Q: What does r²SCAN give for BaPd3Ag9 in C2/m?
A: The energy above hull is 29 meV/atom, the cohesive energy is 3.24 eV/atom, the states at Fermi level is 0.29 per eV per atom, the unenhanced Sommerfeld coefficient is 8.7 mJ/(mol K²) and the density is 9.60 g/cm³.

Task: estimate the r²SCAN result for Ga4InAg4 in P4_2/nmc, tetragonal.
Answer: energy above hull 69 meV/atom, cohesive energy 2.76 eV/atom, states at Fermi level 0.26 per eV per atom, unenhanced Sommerfeld coefficient 5.58 mJ/(mol K²) and density 8.12 g/cm³

Q: What does r²SCAN give for IrSr2N2 in I4/mmm, tetragonal?
A: The energy above hull is 0.0 meV/atom, the cohesive energy is 4.77 eV/atom, the states at Fermi level is 0.47 per eV per atom, the unenhanced Sommerfeld coefficient is 5.55 mJ/(mol K²), the density is 6.88 g/cm³ and the formation energy with spin-orbit coupling is -0.717 eV/atom.

Q: What does r²SCAN give for MnNbZr in I4mm, tetragonal?
A: The energy above hull is 162 meV/atom, the cohesive energy is 5.04 eV/atom, the states at Fermi level is 0.60 per eV per atom, the unenhanced Sommerfeld coefficient is 4.26 mJ/(mol K²) and the density is 7.12 g/cm³.

Q: What does r²SCAN give for Cu2Ni3Ca in P6/mmm, hexagonal?
A: The energy above hull is 11 meV/atom, the cohesive energy is 4.06 eV/atom, the states at Fermi level is 0.71 per eV per atom, the unenhanced Sommerfeld coefficient is 10.08 mJ/(mol K²) and the density is 6.90 g/cm³.

Task: estimate the r²SCAN result for Pt2WSi3 in Pmc2_1, orthorhombic.
Answer: energy above hull 0.0 meV/atom, cohesive energy 6.11 eV/atom, states at Fermi level 0.17 per eV per atom, unenhanced Sommerfeld coefficient 2.34 mJ/(mol K²), density 12.36 g/cm³ and formation energy with spin-orbit coupling -0.523 eV/atom

Task: estimate the r²SCAN result for CuAu6In in Amm2.
Answer: energy above hull 25 meV/atom, cohesive energy 3.42 eV/atom, states at Fermi level 0.29 per eV per atom, unenhanced Sommerfeld coefficient 5.36 mJ/(mol K²), density 16.3 g/cm³ and formation energy with spin-orbit coupling -0.067 eV/atom

Task: estimate the r2SCAN+rVV10 result for La3P2Se in P-3m1, trigonal.
Answer: energy above hull 0.0 meV/atom, cohesive energy 5.79 eV/atom, states at Fermi level 0.26 per eV per atom, unenhanced Sommerfeld coefficient 3.72 mJ/(mol K²) and density 5.55 g/cm³

Q: What does r²SCAN give for ZnCu3F7 in R3m, rhombohedral?
A: The energy above hull is 159 meV/atom, the cohesive energy is 3.55 eV/atom, the states at Fermi level is 0.38 per eV per atom, the unenhanced Sommerfeld coefficient is 9.9 mJ/(mol K²) and the density is 4.22 g/cm³.

Task: estimate the r²SCAN result for InTiZrHf in P4/nmm, tetragonal.
Answer: energy above hull 52 meV/atom, cohesive energy 4.96 eV/atom, states at Fermi level 0.97 per eV per atom, unenhanced Sommerfeld coefficient 9.12 mJ/(mol K²), density 8.58 g/cm³ and formation energy with spin-orbit coupling -0.180 eV/atom

Q: What does r2SCAN+rVV10 give for LaRaCl4 in C2/c, monoclinic?
A: The energy above hull is 29 meV/atom, the cohesive energy is 4.61 eV/atom, the states at Fermi level is 0.06 per eV per atom, the unenhanced Sommerfeld coefficient is 0.84 mJ/(mol K²), the density is 4.57 g/cm³ and the formation energy with spin-orbit coupling is -2.747 eV/atom.

Q: What does r²SCAN give for WVHf in Imma, orthorhombic?
A: The energy above hull is 1 meV/atom, the cohesive energy is 6.44 eV/atom, the states at Fermi level is 1.33 per eV per atom, the unenhanced Sommerfeld coefficient is 9.42 mJ/(mol K²), the density is 13.38 g/cm³ and the formation energy with spin-orbit coupling is -0.104 eV/atom.

Q: What does r²SCAN give for Ti2Y2LiO5S2 in Immm, orthorhombic?
A: The energy above hull is 46 meV/atom, the cohesive energy is 6.29 eV/atom, the states at Fermi level is 0.15 per eV per atom, the unenhanced Sommerfeld coefficient is 4.1 mJ/(mol K²) and the density is 4.21 g/cm³.

Q: What does r²SCAN give for ScY2Ge2 in P4/mbm, tetragonal?
A: The energy above hull is 36 meV/atom, the cohesive energy is 4.93 eV/atom, the states at Fermi level is 0.61 per eV per atom, the unenhanced Sommerfeld coefficient is 7.20 mJ/(mol K²) and the density is 5.33 g/cm³.

Task: estimate the r²SCAN result for Mg6AgAl in I4/mmm.
Answer: energy above hull 57 meV/atom, cohesive energy 2.11 eV/atom, states at Fermi level 0.35 per eV per atom, unenhanced Sommerfeld coefficient 6.64 mJ/(mol K²) and density 2.83 g/cm³

Task: estimate the r2SCAN+rVV10 result for InMo3Se3 in P63/m.
Answer: energy above hull 6 meV/atom, cohesive energy 4.61 eV/atom, states at Fermi level 0.015 per eV per atom, unenhanced Sommerfeld coefficient 0.28 mJ/(mol K²) and density 6.92 g/cm³
In experiments on it, the Sommerfeld coefficient is 0.91 mJ/(mol K²) for In2Mo6Se6 (with about 5% of the In missing, from 1.3 to 10 K, by relaxation calorimetry, on a single crystal).

Task: estimate the r²SCAN result for Ir2Ga5 in C2/c.
Answer: energy above hull 23 meV/atom, cohesive energy 4.50 eV/atom, states at Fermi level 0.15 per eV per atom, unenhanced Sommerfeld coefficient 2.52 mJ/(mol K²), density 10.74 g/cm³ and formation energy with spin-orbit coupling -0.418 eV/atom

Task: estimate the r2SCAN+rVV10 result for Pr7C3Br10 in P-1, triclinic.
Answer: energy above hull 0.0 meV/atom, states at Fermi level 0.14 per eV per atom, unenhanced Sommerfeld coefficient 6.6 mJ/(mol K²) and density 5.18 g/cm³

Task: estimate the r²SCAN result for In4Rh2Zr5 in Pbam, orthorhombic.
Answer: energy above hull 0.0 meV/atom, cohesive energy 5.09 eV/atom, states at Fermi level 0.27 per eV per atom, unenhanced Sommerfeld coefficient 7.0 mJ/(mol K²) and density 8.23 g/cm³

Task: estimate the r²SCAN result for IrNi3Hf4 in Pmm2, orthorhombic.
Answer: energy above hull 12 meV/atom, cohesive energy 6.44 eV/atom, states at Fermi level 0.62 per eV per atom, unenhanced Sommerfeld coefficient 11.76 mJ/(mol K²), density 13.56 g/cm³ and formation energy with spin-orbit coupling -0.636 eV/atom

Task: estimate the r2SCAN+U result for AgNiF4 in Cmmm.
Answer: energy above hull 68 meV/atom, states at Fermi level 0.18 per eV per atom, unenhanced Sommerfeld coefficient 2.58 mJ/(mol K²) and density 5.25 g/cm³

Q: What does r²SCAN give for Ga4AuRh in Imma, orthorhombic?
A: The energy above hull is 33 meV/atom, the cohesive energy is 3.74 eV/atom, the states at Fermi level is 0.35 per eV per atom, the unenhanced Sommerfeld coefficient is 4.86 mJ/(mol K²), the density is 9.05 g/cm³ and the formation energy with spin-orbit coupling is -0.378 eV/atom.

Q: What does r²SCAN give for Ba3EuIr2O9 in C2/c?
A: The energy above hull is 2 meV/atom, the cohesive energy is 5.45 eV/atom, the states at Fermi level is 0.26 per eV per atom, the unenhanced Sommerfeld coefficient is 9.2 mJ/(mol K²), the density is 8.13 g/cm³ and the formation energy with spin-orbit coupling is -2.257 eV/atom.

Q: What does r²SCAN give for Ni4Mn3Zr2 in C2/m, monoclinic?
A: The energy above hull is 71 meV/atom, the cohesive energy is 4.68 eV/atom, the states at Fermi level is 0.70 per eV per atom, the unenhanced Sommerfeld coefficient is 14.76 mJ/(mol K²) and the density is 7.73 g/cm³.